- YGa in Cmcm, no. 63: r2SCAN+D3(BJ)-ATM mean atomic volume 24 Å³ per atom; vs experiment: volume 23.79 Å³/atom (diffraction)
- LaB4C4 in P-6m2, no. 187: PBEsol mean atomic volume 13 Å³ per atom
- Y2AuGa in Amm2, no. 38: r2SCAN mean atomic volume 24 Å³ per atom
- WIr2Cu in I4/mmm, no. 139: MACE-MPA-0 (machine-learned potential) mean atomic volume 14 Å³ per atom
- Ta4ReWMnCr in Pm, no. 6, 2:2 superlattice: PBEsol mean atomic volume 15 Å³ per atom
- MgZn2F6 in P-31m, no. 162: vdW-DF-cx mean atomic volume 12 Å³ per atom
- Ti2Co5NiAl4 in I4/mmm, no. 139: r2SCAN mean atomic volume 12 Å³ per atom
- NiCu2Au in I-4m2, no. 119: r2SCAN mean atomic volume 13 Å³ per atom
- Ta5Zn in P-62m, no. 189: PBEsol mean atomic volume 17 Å³ per atom
- LaYZnAl in Imm2, no. 44: PBEsol mean atomic volume 24 Å³ per atom
- lithium orthoniobate in I4/mmm, no. 139, -0.75% biaxial strain parallel to (110): PET-OMat-S+D3(BJ) (machine-learned potential) mean atomic volume 9 Å³ per atom; vs experiment: unstrained Li3NbO4 (C2/m): volume 9.39 Å³/atom (20 K, diffraction)
- ScTi4N5 in R-3m, no. 166: r2SCAN mean atomic volume 10 Å³ per atom
- Ba4NaCuO6 in C2/m, no. 12: r2SCAN mean atomic volume 18 Å³ per atom
- Sr3Sn2 in P43212, no. 96: r2SCAN mean atomic volume 35 Å³ per atom
- WNi2Zn in P4/mmm, no. 123: r2SCAN mean atomic volume 12 Å³ per atom
- La2IrGe3 in Pmm2, no. 25: r2SCAN mean atomic volume 23 Å³ per atom
- Sc2AlN3 in P-3m1, +0.8% biaxial strain in the (0001) plane: PBEsol mean atomic volume 10 Å³ per atom
- cesium manganese bromide in P63/mmc, no. 194: r2SCAN+D3 mean atomic volume 32 Å³ per atom; vs experiment: volume 32.76 Å³/atom (diffraction)
- Na6(SO4)2ClF in Fm-3m: r2SCAN mean atomic volume 14 Å³ per atom; vs experiment: volume 14.19 Å³/atom (diffraction)
- FeI4 in I-42m, no. 121: rVV10 mean atomic volume 38 Å³ per atom
- Ag7TaS6 in Pc: r2SCAN mean atomic volume 21 Å³ per atom; vs experiment: volume 20.77 Å³/atom (diffraction)
- yavapaiite-type SrGeP2O8 in C2/m, no. 12, uniaxially strained by +1% along [010]: MACE-MPA-0+D3(BJ) (machine-learned potential) mean atomic volume 12 Å³ per atom; vs experiment: unstrained SrGeP2O8 (C2/c): volume 12.17 Å³/atom (293 K, diffraction)
- Pb2HgSn3Se6 in C2/m, no. 12: r2SCAN mean atomic volume 28 Å³ per atom
- PbZnSSe in P63mc, no. 186: SCAN mean atomic volume 28 Å³ per atom
- VSnSe3Te in Cm: rev-vdW-DF2 mean atomic volume 25 Å³ per atom
- RbK2NbSe4 in I-42m, no. 121: HSEsol mean atomic volume 33 Å³ per atom
- Zn5STe4 in Imm2, no. 44: r2SCAN mean atomic volume 27 Å³ per atom
- TmNiIn in P-62m, no. 189: r2SCAN mean atomic volume 19 Å³ per atom
- Ni3In2Se2 shandite, -0.75% biaxial strain parallel to (11-20): PBEsol mean atomic volume 16 Å³ per atom
- Ni7Zn2Ga3 in Fmmm, no. 69: r2SCAN mean atomic volume 12 Å³ per atom
- TaRhPtMn in I-4m2: r2SCAN mean atomic volume 15 Å³ per atom
- VRuAu in P4/nmm, no. 129: r2SCAN mean atomic volume 15 Å³ per atom